Crystal; Symmetry; System; Method; Remark; Result; measured
tetragonal NaGaBr2; No. 123; -; r²SCAN+rVV10; -; me* 0.29 mₑ; -
monoclinic C7H5N5; No. 11; -; r²SCAN+rVV10; -; "average Bader volume of C 8.6 Å^3; average Bader volume of H 6.0 Å^3; average Bader volume of N 16.1 Å^3"; -
tetragonal TiTaV2Ge2; No. 99; -; r2SCAN; -; cell volume per atom 15.0 Å^3/atom; -
tetragonal Sr16TiSn15O48; No. 87; -; HSE06; -; enthalpy of formation -2.33 eV/atom; -
orthorhombic GdNi4Si; No. 65; -; r2SCAN; -; "Js 1.03 T; spin polarisation at the Fermi level 4 %"; saturation moment per atom 1.2 μB (powder, 5 K, magnetisation in 50 kOe)
monoclinic WSn3S5Se3; No. 6; -; PBEsol; -; calculated band-gap energy 0.00 eV; -
HfZrSi2; Pmc21; -; r2SCAN; -; g(EF) 0.21 per eV per atom; -
hexagonal K2Ag; No. 191; -; r2SCAN; -; 4d-projected local density of states at the Fermi level per eV per silver atom 0.008; -
monoclinic CuIn5Te8; No. 5; -; r²SCAN+SOC; -; "SO split-off energy 0.46 eV; spin-splitting energy ΔE (VB) 0.00 meV; valence-band linear Rashba/Dresselhaus spin-splitting coefficient 0.28 eV Å; spin-orbit-induced spin splitting in the conduction band 7 meV; linear spin-splitting coefficient of the conduction band 0.46 eV Å"; -
hexagonal MnCo6B3; No. 186; -; r2SCAN; -; "crystallographic density Dx 7.95 g/cm³; ΔE vs. competing phases 71 meV atom⁻¹; cohesive energy of the solid 5.17 eV/atom; DOS at the Fermi level 0.51 per eV per atom"; -
monoclinic zirconia; No. 14; Ta_Zr–C_O complex; HSE06; the host may rearrange around C_O(+4); pair binding energy ((C_O–Ta_Zr)^••••• formed from C_O^•••• + Ta_Zr^•, positive if bound) -0.12 eV; -
tetragonal thallium gallium telluride; No. 140; -; PBEsol; -; "mean linear thermal expansion coefficient at 300 K (full QHA, PBEsol) 38.9 10⁻⁶/K; fraction of the positive contribution to thermal expansion canceled by modes with negative Grüneisen parameters at 300 K (PBEsol) 0.00 %"; -
PbO; F-43m; -; HSE06; doubtful: it includes the strain energy of another functional's geometry; enthalpy of formation -0.79 eV/atom; PbO (α, tetragonal, P4/nmm): formation enthalpy -219 kJ/mol
tetragonal TiTaRhIr; No. 119; -; r2SCAN; -; "L* 79; a* value -4; b* coordinate in CIELAB colour space -1; CIELAB chroma C* 4"; -
tetragonal CrFe2Ir9; No. 123; -; r2SCAN; metallic, and in good metals electrons carry most of the heat; "K/μ 1.71; longitudinal sound velocity 5.35 km s⁻¹; sound velocity vT (shear mode) 3.07 km s⁻¹; average sound velocity 3.41 km s⁻¹; T_Debye 423 K; lower limit of lattice thermal conductivity 1.1 W m⁻¹ K⁻¹"; -
monoclinic Mg8PdAg2; No. 12; -; r2SCAN; -; "unscreened Drude plasma energy 6.40 eV; smallest principal Drude plasma energy ħω_p 5.57 eV; first (lowest) plasmon energy 10.17 eV; plasmonic FOM (−Re ε/Im ε) at 633 nm 0.90; fraction of incident sunlight absorbed by an opaque specimen 20 %; light transmittance τv of a 10 nm layer 23 %"; -